Calculated properties

| crystal | space group | system | method | remark | result | experiment |
|---|---|---|---|---|---|---|
| W2Ru | P-3m1 | in the unit cell of V2Ru | rVV10 | - | electronic density of states near the Fermi level (within about 0.2 eV) 0.913 states/eV per atom | - |
| (001)-oriented BaMgZn2Al surface | I-4m2 | terminated by half a plane of Ba over Zn | r²SCAN | - | work function 1.8 eV | - |
| (021)-oriented Ca11Al14O32 surface | C2 | - | r²SCAN | - | surface energy σ 1.2 J/m^2 | - |
| Y3VO6 | R-3 | - | r²SCAN+U | without LO-TO splitting | maximum zone-center phonon frequency (no LO-TO splitting) 634 cm⁻¹ | - |
| Mg2SiO4 (dimagnesium silicate) | P-3m1 | (0001)-plane biaxial strain: -2.4%, cell clamped out of plane | PBEsol+D3(BJ) | - | directionally averaged hole effective mass (harmonic mean) 3.443 m_e | - |
| CuAsO2 | C2 | - | r²SCAN | - | largest squared electromechanical coupling factor for thickness-shear vibration 2.5 %; largest thin-film piezoelectric coefficient e_31,f 0.40 C/m²; maximum energy harvesting figure of merit 2.2 GPa | - |
| LiVF5·H2O | C2 | - | r²SCAN+U | - | enthalpy of formation -2.5 eV/atom | - |
| MnZr(BO3)2 | R-3 | (0001) surface, ending in half a plane of Mn over BO3 | r²SCAN+U | - | Mn magnetic moment (topmost sites, within atomic spheres) 3.95 μB | - |
| Ca(OH)2 | P-3m1 | - | r²SCAN+D3 | - | shear modulus of a randomly oriented polycrystal 25.1 GPa; isotropic modulus of elasticity E 62.9 GPa; orientation-averaged Poisson's ratio 0.255; elastic modulus C11 113 GPa; elastic modulus C12 36.6 GPa; elastic modulus C13 15.7 GPa | shear modulus 20.9 GPa (single crystal, Brillouin scattering), Young's modulus 38 GPa, Poisson's ratio 0.23 (single crystal, Brillouin scattering), C11 102 GPa (single crystal, Brillouin scattering), C12 30.2 GPa (single crystal, Brillouin scattering), C13 8.4 GPa (single crystal, Brillouin scattering) |
| Mg3Au5 | Cmmm | - | r²SCAN | - | shear modulus 26.9 GPa; Young's modulus E 74.3 GPa; Poisson's ratio σ 0.38; crystal density 12.6 g/cm^3; bulk modulus under hydrostatic loading 106 GPa; A^U 1.8 | - |
| PbP7 | P21/c | - | r²SCAN | - | n(Pb 6s) per atom summed over filled states 1.9; occupied Pb 6s band centre relative to the VBM -7.73 eV; n(Pb 6p) per atom summed over filled states 1.8; occupied Pb 6p band centre relative to the VBM -3.14 eV; n(P 3p) per atom summed over filled states 3.3; occupied P 3p band centre relative to the VBM -4.24 eV | - |
| (001)-oriented δ′-dititanium nitride surface | I41/amd | - | PBEsol | - | surface energy σ 2.2 J/m^2 | - |
| C2H4Li2N2O6S | P21/c | - | r²SCAN + SOC | - | E_g (r2SCAN+SOC) 3.83 eV | - |
| La2MgTiO6 | P21/c | Ti vacancy, in the growth that favours it most | r²SCAN with HSE06 band edges | further charges may be stable | ΔE_f(q = +3) with the Fermi energy at the VBM 2.70 eV; ΔE_f(q = +2) with the Fermi energy at the VBM 3.78 eV; ΔE_f(q = 0) with the Fermi energy at the VBM 6.13 eV; ΔE_f(q = -2) with the Fermi energy at the VBM 9.08 eV; ΔE_f(q = -3) with the Fermi energy at the VBM 10.56 eV; ΔE_f(q = -4) with the Fermi energy at the VBM 12.22 eV | - |
| K2Ni2C6O15 | R-3c | - | r²SCAN+U | the magnetic order is undecided | maximum on-site magnetic moment 1.75 μB; saturation magnetisation μ_0M_s 0.00 T; energy of the lowest non-ferromagnetic order relative to the ferromagnetic state 0.0 meV per magnetic atom | - |
| ordered Ge0.125Si0.875 | P2/c | neutral vacant silicon site (Va_Si) (site 2 of 4), Si-rich limit, 32-atom supercell | PBEsol | - | E_form 3.4 eV | - |
| Ca2IrCu | P4/mmm | - | r²SCAN | - | ε_1 at 633 nm -13; imaginary part of the dielectric function at 633 nm 12 | - |
| Rh2VIn | P4/mmm | - | r²SCAN | metallic, and in good metals electrons carry most of the heat | bulk/shear modulus ratio 2.44; longitudinal sound velocity 5.41 km/s; transverse acoustic velocity 2.78 km/s; mean acoustic wave velocity 3.12 km/s; θ_D 376 K; minimum phonon thermal conductivity 1.0 W m-1 K-1 | - |
| Tl3AcSc2Se6 | C2/m | - | r²SCAN+rVV10 | - | atomic volume 28 A^3/atom | - |
| Cs4BaSr3Sb3AsO12 | R3 | - | r²SCAN | - | shear modulus 10 GPa; Young's modulus E 27 GPa | - |
| C10H12N2O4S | P-1 | - | r²SCAN+rVV10 shifted to the HSE06 gap | - | refractive index in the long-wavelength limit 1.80; clamped-ion dielectric permittivity ε(∞) 3.24; real refractive index (589 nm) 1.87; double refraction at long wavelengths 0.396; birefringence (λ = 589 nm) 0.488; reciprocal dispersive power 14 | - |
| BaSrPuN3 | C2/c | - | r²SCAN | - | valence band effective density of states N_v at 300 K 2.1e+20 cm⁻³; energy separation to the next valence band of the same spin 0.00 eV; energy spacing ΔE between the α- and β-spin valence-band tops 0.30 eV | - |
| Pd2Ga in contact with 4H-SiC(000-1) | - | - | r²SCAN with HSE06 band edges | this method failed its lab check | electron barrier height 1.30 eV; hole barrier height 1.84 eV | - |
| PtGeF6 | C2/m | - | r²SCAN and r²SCAN+rVV10 | - | highest polar LO phonon frequency 783 cm⁻¹ | - |
| SiO2 (silicon dioxide) | C2221 | fluorine at the oxygen position (F_O), Wyck. 8c, x/a = 0.16, y/b = 0.22, z/c = 0.95 | r²SCAN with HSE06 band edges | - | number of unpaired electrons per defect of charge +1 0.00; number of unpaired electrons per defect of charge 0 1; number of unpaired electrons per defect of charge -1 0.00 | - |
| MgZrPdIn | F-43m | - | PBEsol | - | atomic volume 19 A^3/atom | - |
| Co2ZrGe | Fm-3m | - | r²SCAN | - | calculated energy gap E_g in the insulating spin channel 1.50 eV | - |
| CuAl2S3I | Cm | uniaxial [100] strain of +1.5% | HSE06 | - | lattice constant a 12.93 Å; lattice parameter b 3.733 Å; cell length c 6.739 Å; crystal density 3.534 g/cm^3; average distance from each atom to its closest neighbor 2.309 Å; shortest I–neighbor distance in the first coordination shell 2.511 Å | - |
| LaBiSb2 | P4/mmm | - | r²SCAN+rVV10 | - | plasma frequency 6.75 eV; Fermi velocity v_F (rms) 9.75 ×10⁵ m/s; ρλ 11.1 ×10⁻¹⁶ Ω m²; smallest intraband plasma frequency 6.64 eV; max. plasma freq. 6.80 eV; product of bulk resistivity and mean free path (ρ_0λ) along the optimal axis 11.1 ×10⁻¹⁶ Ω m² | - |
| La3Zn2Al | P-3m1 | - | r²SCAN | - | electric field gradient V_zz at Al -0.14 ×10²¹ V/m²; EFG asymmetry parameter η at the Al site 0.00; Al quadrupolar coupling constant C_Q (absolute value) 0.497 MHz; highest zero-field quadrupole resonance frequency of the Al nuclei 0.149 MHz | - |
| Co2Rh2Ir3 | C2/m | - | r²SCAN | - | n(Co 3d) per atom summed over filled states 7.7; Co 3d-band center vs. E_F (occupied states) -2.62 eV; n(Rh 4d) per atom summed over filled states 8.2; Rh 4d-band center vs. E_F (occupied states) -3.33 eV; n(Ir 5d) per atom summed over filled states 7.9; Ir 5d-band center vs. E_F (occupied states) -3.80 eV | - |
| Gd3VO6 | Cmc21 | - | r²SCAN | - | enthalpy of formation -3.4 eV/atom | - |